Calculated properties

DFT (r2SCAN) predicts that Au2YLa in Amm2 has a PDOS(EF) of lanthanum 5d orbitals per eV per atom of La of 0.85, a PDOS(EF) of lanthanum 4f orbitals per eV per atom of La of 0.12, a PDOS(EF) of yttrium 4d orbitals per eV per atom of Y of 0.81 and a PDOS(EF) of gold 5d orbitals per eV per atom of Au of 0.038.
WC gives Y2SSe2 in Immm a volume of 26.8 Å³ per atom.
PET-OMAD-S (machine-learned potential) gives ZnCuRhSc in F-43m a minimum optical phonon frequency ω_min at the Γ point (imaginary modes negative) of 125.6 cm⁻¹.
vdW-DF2 gives Ba3V2O8 in R-3m a lattice parameter a of 5.945 Å and a cell parameter along the c axis of 21.727 Å. When it is measured, a = 5.785, c = 21.317 Å (powder X-ray diffraction).
r2SCAN+rVV10 gives SbAsO5 in P212121 (no spin) a heat of formation of -1.24 eV/atom.
DFT (r2SCAN) predicts that AlGaIr2Ti2 in P-6m2 has an electron occupation of the 4p subshell per gallium atom of 2.5, a barycentre of the filled part of the Ga 4p band referenced to the Fermi energy of -3.82 eV, an electron occupation of the 3p subshell per aluminum atom of 2.3 and a barycentre of the filled part of the Al 3p band referenced to the Fermi energy of -3.64 eV.
r2SCAN+rVV10 gives MnSiS4 in C2/m a Bader partial charge averaged over Mn sites of 1.34 e, a Bader partial charge averaged over Si sites of 2.54 e and a Bader partial charge averaged over S sites of -0.97 e.
DFT (r2SCAN) gives CdCeAsN in P4/nmm an electric field gradient Vzz at Cd of -1.86 ×10²¹ V/m², an EFG asymmetry parameter η at the Cd site of 0.00, an electric field gradient Vzz at As of 8.22 ×10²¹ V/m², an EFG asymmetry parameter η at the As site of 0.00, an As quadrupolar coupling magnitude of 61.8 MHz and a highest-frequency As NQR line of 30.9 MHz.